{"formula": "Al3Cu2NiZrSc2", "sg": "Amm2, No. 38", "case": "+0.75% biaxial strain in the (100) plane", "xc": "PBEsol+DMFT", "Sommerfeld constant [mJ/(mol K²)]": 10.881}
{"formula": "Ge-III", "experiment": "Ge (Fd-3m): Grüneisen parameter = 0.76 (high-temperature value, thermal expansion), standard entropy = 31.19 J/(mol K) (298 K); Ge (cubic, Fd-3m): linear thermal expansion coefficient = 6.1 10⁻⁶/K; Ge (diamond cubic, Fd-3m): heat capacity = 23.3 J/(mol K) (300 K)", "xc": "r2SCAN meta-GGA", "minimum optical phonon frequency ω_min at the Γ point (imaginary modes negative) [1/cm]": 63.44, "directionally averaged linear coefficient of thermal expansion (CTE) at 300 K [ppm/°C]": 7.459, "Grüneisen constant γ at 300 K": 0.733, "isobaric heat capacity at 300 K [J/(mol K)]": 23.41, "S(298.15 K) [J/(mol K)]": 32.92}
{"formula": "Tb2Cu2In", "sg": "P4/mbm", "xc": "r2SCAN meta-GGA", "E_hull [meV/atom]": 0.0, "density of states at the Fermi level [per eV per atom]": 0.73, "bare Sommerfeld coefficient [mJ/(mol K²)]": 8.65, "density ρ [g/cc]": 8.84}
{"formula": "K2PtNpO6", "sg": "I4/mmm", "xc": "r2SCAN meta-GGA", "E_hull [meV/atom]": 115, "atomisation energy per atom [eV/atom]": 4.86, "density of states at the Fermi level [per eV per atom]": 0.41, "bare Sommerfeld coefficient [mJ/(mol K²)]": 9.7, "density ρ [g/cc]": 6.29, "formation energy per atom including spin-orbit coupling [eV/atom]": -2.029}
{"formula": "tantalum germanium zirconium oxide glass (Ta0.58Ge0.3Zr0.12O2.29)", "xc": "r2SCAN+rVV10", "remark": "a learned potential made the glass", "S_vib(300 K) [k_B per atom]": 2.42, "vibrational zero-point energy [meV/atom]": 73.5}
{"formula": "NiCrTe4", "sg": "C2/m", "xc": "r2SCAN+rVV10", "E_hull [meV/atom]": 37, "atomisation energy per atom [eV/atom]": 3.39, "density of states at the Fermi level [per eV per atom]": 0.37, "bare Sommerfeld coefficient [mJ/(mol K²)]": 5.22, "density ρ [g/cc]": 6.93, "formation energy per atom including spin-orbit coupling [eV/atom]": -0.281}
{"formula": "Zr-Co-Rh-Ni compound Zr4Co3Rh3Ni6", "sg": "Fmmm, No. 69", "xc": "PBEsol+DMFT", "Sommerfeld constant [mJ/(mol K²)]": 99.41}
{"formula": "Fe-Pt compound FePt", "sg": "Pmma, No. 51", "experiment": "FePt (P4/mmm): formation enthalpy = -45.9 kJ/mol; FePt (tetraferroplatinum, tetragonal, P4/mmm): density = 15.16 g/cm³", "xc": "r2SCAN meta-GGA", "E_hull [meV/atom]": 40, "atomisation energy per atom [eV/atom]": 5.47, "density of states at the Fermi level [per eV per atom]": 0.52, "bare Sommerfeld coefficient [mJ/(mol K²)]": 2.48, "density ρ [g/cc]": 14.88, "formation energy per atom including spin-orbit coupling [eV/atom]": -0.287}
{"formula": "NbHfSe2Te2", "sg": "P-3m1, No. 164", "xc": "PBEsol+DMFT", "Sommerfeld constant [mJ/(mol K²)]": 11.466}
{"formula": "GaBa2SbO6", "sg": "Fm-3m, No. 225", "xc": "PET-OMAD-S (machine-learned potential)", "minimum optical phonon frequency ω_min at the Γ point (imaginary modes negative) [1/cm]": 125.0, "directionally averaged linear coefficient of thermal expansion (CTE) at 300 K [ppm/°C]": 11.64, "Grüneisen constant γ at 300 K": 1.931, "isobaric heat capacity at 300 K [J/(mol K)]": 212.9, "S(298.15 K) [J/(mol K)]": 234.4}
{"formula": "rubidium bismuth arsenide Rb3Bi2As", "sg": "C2/c, No. 15", "xc": "r2SCAN+rVV10", "E_hull [meV/atom]": 50, "atomisation energy per atom [eV/atom]": 2.24, "density of states at the Fermi level [per eV per atom]": 0.37, "bare Sommerfeld coefficient [mJ/(mol K²)]": 5.22, "density ρ [g/cc]": 5.02, "formation energy per atom including spin-orbit coupling [eV/atom]": -0.475}
{"formula": "yttrium palladium antimonide YPdSb", "sg": "P63mc, No. 186", "xc": "r2SCAN meta-GGA", "E_hull [meV/atom]": 56, "atomisation energy per atom [eV/atom]": 4.78, "density of states at the Fermi level [per eV per atom]": 0.07, "bare Sommerfeld coefficient [mJ/(mol K²)]": 0.51, "density ρ [g/cc]": 7.80, "formation energy per atom including spin-orbit coupling [eV/atom]": -1.185}
{"formula": "hafnium cobalt antimonide Hf6CoSb2", "sg": "P-62m, No. 189", "case": "element: Co", "xc": "PBEsol, harmonic", "ω_upper/ω_lower for the first phonon band gap (PBEsol, 1 if none)": 1, "zero-point vibrational energy calculated with PBEsol [meV/atom]": 24.1, "PBEsol vibrational entropy S_vib at 298 K [J/(mol K)]": 350.1, "mean vibration frequency ⟨ω⟩ of cobalt atoms with the PBEsol functional [1/cm]": 179, "cobalt mean force constant ⟨F⟩ calculated with PBEsol [N/m]": 118, "1D u_rms (Co, 0 K, PBEsol) [Å]": 0.0424}
{"formula": "monazite-type CaSeO4", "xc": "r2SCAN+rVV10, harmonic, at constant volume", "constant-volume heat capacity at 298 K (r2SCAN, harmonic approximation) [J/(mol K)]": 109.8}
{"formula": "CuGe2As3", "sg": "Cc", "xc": "a learned potential, harmonic, at constant volume, without any electrons' part, on a structure that the potential relaxed and DFT didn't", "harmonic phonon heat capacity at 298 K calculated with a machine-learned potential [J/(mol K)]": 139.2}
{"formula": "magnesium manganese tin oxide MgMnSnO4", "sg": "Imma, No. 74", "xc": "r2SCAN+U", "isochoric heat capacity CV at T = 50 K [J/(mol K)]": 14.7, "isochoric heat capacity CV at T = 100 K [J/(mol K)]": 48.3, "isochoric heat capacity CV at T = 200 K [J/(mol K)]": 105.7, "isochoric heat capacity CV at T = 298 K [J/(mol K)]": 135.1, "isochoric heat capacity CV at T = 600 K [J/(mol K)]": 163.1, "isochoric heat capacity CV at T = 1000 K [J/(mol K)]": 170.1}
{"formula": "thallium titanium chloride Tl2TiCl6", "sg": "Fm-3m, No. 225", "xc": "r2SCAN+rVV10", "isochoric heat capacity CV at T = 50 K [J/(mol K)]": 103.5, "isochoric heat capacity CV at T = 100 K [J/(mol K)]": 156.6, "isochoric heat capacity CV at T = 200 K [J/(mol K)]": 198.9, "isochoric heat capacity CV at T = 298 K [J/(mol K)]": 211.5, "isochoric heat capacity CV at T = 600 K [J/(mol K)]": 221.4, "isochoric heat capacity CV at T = 1000 K [J/(mol K)]": 223.2}
{"formula": "Ba2MgSeO6", "sg": "Fm-3m", "xc": "PET-OMAD-S (machine-learned potential)", "minimum optical phonon frequency ω_min at the Γ point (imaginary modes negative) [1/cm]": 130.9, "directionally averaged linear coefficient of thermal expansion (CTE) at 300 K [ppm/°C]": 13.01, "Grüneisen constant γ at 300 K": 1.869, "isobaric heat capacity at 300 K [J/(mol K)]": 205.3, "S(298.15 K) [J/(mol K)]": 208.0}
{"formula": "Li4Ba3As4", "sg": "Immm", "xc": "r2SCAN meta-GGA", "isochoric heat capacity CV at T = 50 K [J/(mol K)]": 94, "isochoric heat capacity CV at T = 100 K [J/(mol K)]": 174, "isochoric heat capacity CV at T = 200 K [J/(mol K)]": 236, "isochoric heat capacity CV at T = 298 K [J/(mol K)]": 256, "isochoric heat capacity CV at T = 600 K [J/(mol K)]": 270, "isochoric heat capacity CV at T = 1000 K [J/(mol K)]": 273}
{"formula": "AuNi2VS4", "sg": "P-42m", "xc": "PBEsol+DMFT", "Sommerfeld constant [mJ/(mol K²)]": 64.768}
{"formula": "Al2GaP2As", "sg": "Imm2, No. 44", "xc": "r2SCAN meta-GGA", "minimum optical phonon frequency ω_min at the Γ point (imaginary modes negative) [1/cm]": 96.24, "directionally averaged linear coefficient of thermal expansion (CTE) at 300 K [ppm/°C]": 3.870, "Grüneisen constant γ at 300 K": 0.589, "isobaric heat capacity at 300 K [J/(mol K)]": 128.52, "S(298.15 K) [J/(mol K)]": 146.04}
{"formula": "ScPd4Cu", "sg": "C2/m", "xc": "r2SCAN meta-GGA", "E_hull [meV/atom]": 83, "atomisation energy per atom [eV/atom]": 4.59, "density of states at the Fermi level [per eV per atom]": 0.36, "bare Sommerfeld coefficient [mJ/(mol K²)]": 5.04, "density ρ [g/cc]": 9.82}
{"formula": "MgNi2Ga", "sg": "P4/mmm", "xc": "PBEsol+DMFT", "Sommerfeld constant [mJ/(mol K²)]": 5.980}
{"formula": "V-Mo compound V5Mo", "sg": "Cmmm, No. 65", "xc": "r2SCAN meta-GGA", "E_hull [meV/atom]": 12, "atomisation energy per atom [eV/atom]": 4.88, "density of states at the Fermi level [per eV per atom]": 1.34, "bare Sommerfeld coefficient [mJ/(mol K²)]": 18.90, "density ρ [g/cc]": 7.08}
{"formula": "Hf-Ti-Rh compound Hf2TiRh3", "sg": "Immm, No. 71", "xc": "r2SCAN meta-GGA", "E_hull [meV/atom]": 0.0, "atomisation energy per atom [eV/atom]": 6.54, "density of states at the Fermi level [per eV per atom]": 0.44, "bare Sommerfeld coefficient [mJ/(mol K²)]": 6.18, "density ρ [g/cc]": 11.85, "formation energy per atom including spin-orbit coupling [eV/atom]": -0.920}
{"formula": "non-crystalline Co-B-Hf-Cr (15 at.% B, 14 at.% Hf and 6 at.% Cr, balance Co)", "xc": "r2SCAN meta-GGA", "remark": "a learned potential made the glass", "S_vib(300 K) [k_B per atom]": 3.43, "vibrational zero-point energy [meV/atom]": 42.5}
{"formula": "Ti-Mn-Pd compound Ti8MnPd3", "sg": "P4/mmm, No. 123", "xc": "r2SCAN meta-GGA", "E_hull [meV/atom]": 23, "atomisation energy per atom [eV/atom]": 4.76, "density of states at the Fermi level [per eV per atom]": 0.81, "bare Sommerfeld coefficient [mJ/(mol K²)]": 23.0, "density ρ [g/cc]": 6.64}
{"formula": "ScGeTe3", "sg": "P21/m, No. 11", "xc": "r2SCAN+rVV10", "E_hull [meV/atom]": 100, "atomisation energy per atom [eV/atom]": 3.81, "density of states at the Fermi level [per eV per atom]": 0.48, "bare Sommerfeld coefficient [mJ/(mol K²)]": 5.65, "density ρ [g/cc]": 5.69, "formation energy per atom including spin-orbit coupling [eV/atom]": -0.646}
{"formula": "Cr2GeC MAX phase", "case": "double counting: fixed, bands: r2scan, kelvin: 600", "experiment": "Cr2GeC (Cr2AlC type, P63/mmc): Sommerfeld coefficient = 26.12 mJ/(mol K²) (specific heat)", "xc": "r2SCAN+DMFT at 600 K with a fixed double counting", "magnetic-ion contribution to the states at the poorer edge of the DMFT gap (0 if there is no gap or a wide band sets it) [%]": 0.00, "electronic heat capacity coefficient by DMFT [mJ/(mol K²)]": 14.0}
{"formula": "La8Ge3Se4S", "sg": "R-3m, No. 166", "xc": "r2SCAN+rVV10", "E_hull [meV/atom]": 6, "atomisation energy per atom [eV/atom]": 5.62, "density of states at the Fermi level [per eV per atom]": 0.28, "bare Sommerfeld coefficient [mJ/(mol K²)]": 10.4, "density ρ [g/cc]": 6.01}
{"formula": "Sr3Au2Ge4", "sg": "C2/m", "xc": "r2SCAN meta-GGA", "E_hull [meV/atom]": 5, "atomisation energy per atom [eV/atom]": 3.81, "density of states at the Fermi level [per eV per atom]": 0.37, "bare Sommerfeld coefficient [mJ/(mol K²)]": 7.92, "density ρ [g/cc]": 6.89, "formation energy per atom including spin-orbit coupling [eV/atom]": -0.738}
{"formula": "L21 AlCo2Nb", "case": "-1.5% uniaxial strain along [001], other dimensions held", "xc": "PBEsol+DMFT", "Sommerfeld constant [mJ/(mol K²)]": 24.960}